Simulation summary

| compound | symmetry | system | lab value | method | remark | result |
|---|---|---|---|---|---|---|
| beta-thallium(I) tellurite | - | Cl_O defect, Wyckoff 4e, x = 0.11, y = 0.7, z = 0.34 | - | r2SCAN+rVV10 with HSE06 band edges | further charges may be stable | (+/−) thermodynamic transition level above the valence band edge 2.41 eV; (+/−) thermodynamic transition level below the conduction band edge 0.68 eV |
| PtPd₂Cu₉ | P4/mmm, #123 | - | - | r²SCAN | - | volume 12.5 Å³ per atom |
| MnAl3 | I4/mmm | - | - | r²SCAN | - | highest magnetic moment on any atom 2.91 μ_B; Js 0.00 T; absolute value of the spin polarization at EF 0.00 %; magnetic energy difference ΔE = E_other − EFM (lowest-energy other order) -41 meV per magnetic atom |
| amorphous Fe63Co19B18 | - | - | - | r²SCAN | a learned potential made the glass | density d 7.61 g cm⁻³ |
| Mg₃Ag₂Zn₂Ga₄ | P-3m1, #164 | - | - | r²SCAN | - | L* value 87; CIELAB red-green coordinate a* -2; b* value 0.00; colour coordinate C* (CIELAB) 2 |
| titanyl fluoride | P4/mmm, #123 | - | TiOF2 (cubic, Pm-3m): density = 3.09 g/cm³ (X-ray diffraction) | r²SCAN | - | E_above_hull 109 meV atom⁻¹; cohesive energy per atom 5.78 eV per atom; ρ_calc 3.03 g cm⁻³ |
| TaNi₆Zn | P-6m2, #187 | - | - | r²SCAN | - | shear modulus G 80.6 GPa; Young modulus 215 GPa; Poisson ratio (ν) 0.34; ρ_calc 10.8 g cm⁻³; bulk modulus B 219 GPa; A^U 0.32 |
| Zr₂Pd₃Pt₃ | Pmmm, #47 | - | - | r²SCAN | - | enthalpy of formation -0.99 eV per atom |
| Sc₈SiTe₄Se₃ | R-3m, #166 | - | - | r²SCAN | - | interband contribution to ε2 at 0.5 eV 32; interband contribution to ε2 at 0.75 eV 10; interband contribution to ε2 at 1 eV 7.6; interband contribution to ε2 at 1.25 eV 14; interband contribution to ε2 at 1.5 eV 11; interband contribution to ε2 at 2 eV 7.9 |
| TlOBr | Pmmn, #59 | - | - | r2SCAN+rVV10 | - | hole eff. mass (a direction) 0.74 m₀; b-axis hole effective mass 2.2 m₀; mh* (∥ c) 5.8 m₀ |
| CaSc₂Se₄ | P2/m, #10 | - | - | r2SCAN+rVV10 | - | average QTAIM atomic volume of Ca 13.6 Å³; average QTAIM atomic volume of Sc 10.7 Å³; average QTAIM atomic volume of Se 35.0 Å³ |
| SnPb₃SeTe₃ | R3m, #160 | - | - | GGA-PBEsol | - | volume 31.5 Å³ per atom |
| tantalum monophosphide | I4₁md, #109 | uniaxially strained by +1.6% along [110] | unstrained TaP (I41md): a = 3.318, c = 11.339 Å (295 K, powder X-ray diffraction); unstrained TaP (tetragonal, I41md): density = 11.15 g/cm³ | r²SCAN | - | a-axis length 3.348 Å; length of lattice vector c 11.33 Å; ρ_calc 11.08 g cm⁻³; average distance from each atom to its closest neighbor 2.528 Å; shortest P–neighbor distance in the first coordination shell 2.528 Å; longest P bond length in the first coordination shell 2.564 Å |
| Ca₂Rh₂ZnSn₃ | Cm, #8 | - | - | r²SCAN | - | interband contribution to ε2 at 3 eV 10; interband contribution to ε2 at 5 eV 7.3 |
| Rb6SnF12 | R-3 | - | - | r²SCAN | - | average QTAIM atomic volume of Rb 26.4 Å³; average QTAIM atomic volume of Sn 9.4 Å³; average QTAIM atomic volume of F 17.8 Å³ |
| Sr3Ag2Ga7 | R-3m | - | - | r²SCAN | - | calculated VBM–CBM gap 0.00 eV |